According to r2SCAN+rVV10, amorphous Al53Si39B8 oxynitride with 34% N (remark: a learned potential made the glass) has a longitudinal speed of sound of 8.22 km/s and a transverse speed of sound of 4.75 km/s.

At the rVV10 level, orthorhombic calcium copper oxide Ca₂CuO₃ (space group Immm, No. 71) shows a longitudinal speed of sound of 6.92 km/s, a transverse speed of sound of 3.88 km/s and a Debye temperature of 538 K. Experiment gives Ca2CuO3 (Immm) a Debye temperature of 521 K (single crystal, calorimetric, heat capacity).

At the r2SCAN+rVV10 level, amorphous Nb83Ta17 oxide (remark: a learned potential made the glass) shows a longitudinal speed of sound of 4.34 km/s and a transverse speed of sound of 2.45 km/s.

At the r2SCAN+rVV10 level, amorphous B₂O₃ (remark: a learned potential made the glass) shows a longitudinal speed of sound of 3.78 km/s and a transverse speed of sound of 2.13 km/s.

According to BEEF-vdW, tetragonal copper iron sulfide CuFeS₂ (space group I4̄2d, No. 122) has a longitudinal speed of sound of 4.99 km/s, a transverse speed of sound of 2.42 km/s and a Debye temperature of 304 K. When it is measured, the longitudinal speed of sound is 4.72 km/s (tetragonal chalcopyrite, ceramic, 300 K, ultrasonic 5 MHz transducer), the transverse speed of sound is 2.536 km/s (tetragonal chalcopyrite, ceramic, 300 K, ultrasonic 5 MHz transducer) and the Debye temperature is 319 K (tetragonal chalcopyrite, ceramic, 300 K, from elastic constants, derived from ultrasonic sound velocities).

According to optB88-vdW, L10 TiRh has a longitudinal speed of sound of 5.52 km/s, a transverse speed of sound of 2.34 km/s and a Debye temperature of 320 K. When TiRh (phase not stated) is measured, the Debye temperature is 383 K (calorimetric).

At the BLYP level, NiTa2O6 (space group P42/mnm) shows a longitudinal speed of sound of 5.91 km/s, a transverse speed of sound of 3.22 km/s and a Debye temperature of 460 K.

According to DFT (PBEsol), cubic TiFe intermetallic (space group Pm3̄m, No. 221) has a longitudinal speed of sound of 7.09 km/s, a transverse speed of sound of 3.86 km/s and a Debye temperature of 548 K. Experiment gives TiFe (Pm-3m) a Debye temperature of 529 K (CsCl type, Mossbauer lattice temperature from 78-295 K slope, bare Fe atom mass assumed, 57Fe Mossbauer recoil-free fraction).

According to DFT (PBE), α-CsCl (space group Pm-3m) has a longitudinal speed of sound of 2.55 km/s, a transverse speed of sound of 1.41 km/s and a Debye temperature of 136 K. Measurements on it find a longitudinal speed of sound of 2.839 km/s (CsCl structure, polycrystal, derived from elastic constants and density, VRH average), a transverse speed of sound of 1.586 km/s (CsCl type, 298 K, Hill average from single-crystal constants, ultrasonic pulse) and a Debye temperature of 168 K (CsCl structure, from elastic constants, near 0 K).

At the PBE+D3 level, monoclinic Cu₂GeS₃ shows a longitudinal speed of sound of 5.31 km/s, a transverse speed of sound of 2.75 km/s and a Debye temperature of 345 K. Experimentally, it has a longitudinal speed of sound of 5.66 km/s (298 K, ultrasonic) and a Debye temperature of 254 K (300 K).

According to r2SCAN+rVV10, amorphous silicon potassium boron lithium oxide (K/(Si+K+B+Li) = 0.28, B/(Si+K+B+Li) = 0.16, Li/(Si+K+B+Li) = 0.05) (remark: a learned potential made the glass; the cells have voids) has a longitudinal speed of sound of 4.20 km/s and a transverse speed of sound of 2.42 km/s.